## Ca-Zr-Al compound CaZrAl₄ [No. 216]
DFT-r2SCAN results
plasma frequency ω_p: 3.29 eV
rms Fermi velocity ⟨v_F²⟩^(1/2): 3.49 ×10⁵ m/s
interconnect figure of merit ρλ: 18.1 ×10⁻¹⁶ Ω m²

## yttrium zinc germanide (Y₃Zn₃Ge) [No. 44]
DFT-r2SCAN results
log-log slope of magnetic moment versus volume: -0.73
bulk modulus (K): 70.5 GPa

## KBiS2 [R-3m]
DFT-r2SCAN results
V/N: 27.3 A^3/atom
experiment: volume 27.18 Å³/atom (293 K, diffraction)

## K₂ReBr₂Cl₄ [No. 12]
r²SCAN+rVV10 shifted to the HSE06 gap results
long-wavelength index of refraction: 1.90
clamped-ion dielectric permittivity ε(∞): 3.59
refractive index at 589 nm: 1.96
long-wavelength refractive-index anisotropy: 0.081
birefringence Δn at 589 nm: 0.107
Abbe number: 15